DFT results

As measured, TiCu4 (Pnma) has a formation enthalpy of -27.65 kJ/mol (calorimetry). According to TM, beta′-TiCu$_{4}$ has a formation energy from the elements of -0.07 eV/atom. According to r2SCAN, HfFeAl4 in Pmma has a plasma energy ħω_p of 2.34 eV, a r.m.s. Fermi speed of 2.97 ×10⁵ m/s, a ρ$_{0}$ × λ of 29.6 ×10⁻¹⁶ Ω m², a lowest free-carrier plasma energy of 1.77 eV, a Drude plasma energy (maximum over directions) of 2.69 eV and a ρλ product along the best axis of 23.7 ×10⁻¹⁶ Ω m². At the r2SCAN+U level, ZnNiFe$_{4}$O$_{8}$ in R3m shows a magnitude of the Ni quadrupole coupling constant of 4.30 MHz and a maximum nickel nuclear quadrupole resonance (NQR) frequency of 2.15 MHz. At the r2SCAN+rVV10 level, RbAuSe$_{2}$ in P4/mbm shows an EFG V$_{zz}$ (Rb) of 2.45 ×10²¹ V/m², a η of the EFG at Rb of 0.00, a magnitude of the Rb quadrupole coupling constant of 7.92 MHz, a maximum rubidium nuclear quadrupole resonance (NQR) frequency of 3.96 MHz, an EFG V$_{zz}$ (Se) of -38.8 ×10²¹ V/m² and a η of the EFG at Se of 0.08.